Simulation summary

[DFT-r2SCAN] KFe2S3 (space group Cmcm): C_V,m at 50 K = 46.2 J/(mol K), C_V,m at 100 K = 84.0 J/(mol K), C_V,m at 200 K = 122.4 J/(mol K), C_V,m at 298 K = 135.6 J/(mol K), C_V,m at 600 K = 145.8 J/(mol K), C_V,m at 1000 K = 148.2 J/(mol K)
[r2SCAN+rVV10] Ga2TeS4 (space group I4/m): C_V,m at 50 K = 44.8 J/(mol K), C_V,m at 100 K = 92.4 J/(mol K), C_V,m at 200 K = 140.7 J/(mol K), C_V,m at 298 K = 157.5 J/(mol K), C_V,m at 600 K = 170.1 J/(mol K), C_V,m at 1000 K = 172.9 J/(mol K)
[DFT-r2SCAN] Ba2YNbO6 (space group I4/m): C_V,m at 50 K = 52 J/(mol K), C_V,m at 100 K = 112 J/(mol K), C_V,m at 200 K = 178 J/(mol K), C_V,m at 298 K = 208 J/(mol K), C_V,m at 600 K = 237 J/(mol K), C_V,m at 1000 K = 245 J/(mol K); vs observed: Ba2YNbO6 (Fm-3m): heat capacity = 204.9 J/(mol K) (polycrystal, 300 K, DSC against a sapphire reference)
[r2SCAN+U] Zn2CoO4 (space group P4_122): C_V,m at 50 K = 15.4 J/(mol K), C_V,m at 100 K = 48.3 J/(mol K), C_V,m at 200 K = 102.2 J/(mol K), C_V,m at 298 K = 132.3 J/(mol K), C_V,m at 600 K = 161.7 J/(mol K), C_V,m at 1000 K = 169.4 J/(mol K)